Ag2HgGeTe2S2 (C2), interstitial Mg by the study of a defect (r2SCAN+rVV10, against HSE06's band edges) -> defect's formation energy in mid-gap, under the growth that favours it 1.56 eV, interstitial's formation energy in mid-gap, from its element -1.37 eV
Nb3Al2N (P4132, No. 213) by r²SCAN -> permittivity at 633 nm (ε1) 0.65, permittivity at 633 nm (ε2) 25
TiRuAl6 (P4/mmm, No. 123) by HSE -> lowest optical phonon at the zone centre (negative if imaginary) 119.0 cm⁻¹
Ga0.969B0.031P (F-43m, No. 216), disordered solid solution by r²SCAN -> mean nearest neighbour distances (Ga–P) 2.36 Å, mean nearest neighbour distances (B–P) 2.06 Å
LaAgGa2 (R-3m, No. 166) by HSE -> lowest optical phonon at the zone centre (negative if imaginary) 84.32 cm⁻¹
Rb2Cu2TeSe (Amm2, No. 38) by r²SCAN (remark: doubtful) -> hole mass (harmonic mean over directions) 0.564 m_e
CoVAl (I4mm) by GGA-PBEsol -> elastic Debye temperature 566.5 K
Y6Sb5S (C2/m, No. 12) by r2SCAN+rVV10 -> absorption of a small sphere in water (400 to 700 nm) 12 μm²/μm³, absorption of a small sphere in water (700 to 1350 nm) 4.2 μm²/μm³
Cc Cu2GeS3(010) on Fm-3m MgO(100) by r2SCAN+rVV10 -> work of separation 0.46 J/m², shortest distance across 1.86 Å, interface dipole 1.54 eV
Ba6PtIn2O (Fm-3m, No. 225) by r²SCAN -> reflectance (450 nm) 31 %, reflectance (550 nm) 32 %, reflectance (633 nm) 34 %, reflectance (650 nm) 35 %
C13H9N5O5Zn (C2/c) by r2SCAN+rVV10 -> electrons per atom (filled shells, Zn 3d) 10, band centre from the valence band top (filled shells, Zn 3d) -4.30 eV, electrons per atom (filled shells, C 2p) 2.7, band centre from the valence band top (filled shells, C 2p) -5.08 eV, electrons per atom (filled shells, O 2p) 4.6, band centre from the valence band top (filled shells, O 2p) -3.26 eV
In2TeSe (P-6m2), (11-24) surface by the study of adsorption in HSE06+D4 (starting from r2SCAN+rVV10's structures) -> adsorption energy of CO by HSE06+D4 -0.51 eV
C14H19NO (Pc, No. 7) by r2SCAN+rVV10 -> energy above hull 147 meV/atom, cohesive energy 4.69 eV/atom, density 1.26 g/cm³
Co6AlGe (P4/mmm) by r²SCAN -> formation energy -0.14 eV per atom
ScSbSe3 (R3m), interstitial Sb by r2SCAN+rVV10 with HSE06 band edges (remark: further charges may be stable) -> zero phonon line (hole capture at charge -2) 0.75 eV, relaxation energy (hole capture at charge -2) 0.26 eV, mean phonon energy (hole capture at charge -2) 17 meV, classical barrier to nonradiative capture (hole capture at charge -2) 0.23 eV, emission peak if radiative (hole capture at charge -2) 0.49 eV, emission width at 300 K (hole capture at charge -2) 0.28 eV
magnesium tin nitride (Pna21, No. 33) by r²SCAN -> nearest neighbours (Sn–N) 2.06 Å, nearest neighbours (Mg–N) 2.09 Å
magnesium oxide (Fm-3m, No. 225), hole-type charge carriers by HSE06 with spin–orbit coupling -> Seebeck coefficient at 300 K (doping 1e+18 per cm³) 688 μV/K, Seebeck coefficient at 300 K (doping 1e+19 per cm³) 490 μV/K, Seebeck coefficient at 300 K (doping 1e+20 per cm³) 297 μV/K, Seebeck coefficient at 300 K (doping 1e+21 per cm³) 129 μV/K
Ca2ScAu4Ga3 (P-4m2) by r²SCAN -> interband ε2 (0.5 eV) 80, interband ε2 (0.75 eV) 62, interband ε2 (1 eV) 36, interband ε2 (1.25 eV) 22, interband ε2 (1.5 eV) 22, interband ε2 (2 eV) 14
In7Te10 (R32), temperature: 300, grain: 50 by Boltzmann equation in PET-OMAD, on a structure that the potential relaxed and DFT didn't -> mean lattice thermal conductivity at 300 K by the Boltzmann equation in a learned potential 0.40 W/(m K), lattice thermal conductivity in its best direction at 300 K by the Boltzmann equation in a learned potential 0.52 W/(m K), lattice thermal conductivity in its worst direction at 300 K by the Boltzmann equation in a learned potential 0.34 W/(m K), ratio of the best direction's lattice thermal conductivity to the worst's at 300 K by the Boltzmann equation in a learned potential 1.52, mean lattice thermal conductivity with one isotope of each element at 300 K by the Boltzmann equation in a learned potential 0.40 W/(m K), mean width of the phonons, as a share of their frequency, at 300 K by the Boltzmann equation in a learned potential 2.60 %
HfRhP (Pnma, No. 62) by r²SCAN -> volume 14.9 Å³ per atom
CoSn2 (Fm-3m), +1% biaxial strain in the (001) plane by optB88-vdW -> volume 21.2 Å³ per atom [expt.: unstrained CoSn2 (I4/mcm): volume 18.42 Å³/atom (diffraction)]
InGaTe (P3m1, No. 156) by r2SCAN+rVV10 -> bulk modulus 36 GPa
La6TcI10 (P-1, No. 2) by r2SCAN+rVV10 -> sizes of spin moments (with spin-orbit coupling, La) 0.14 μB, sizes of spin moments (with spin-orbit coupling, Tc) 0.24 μB
Sr2BiCoTi2O9 (P-3m1, No. 164) by r2SCAN+rVV10 -> bulk modulus 200 GPa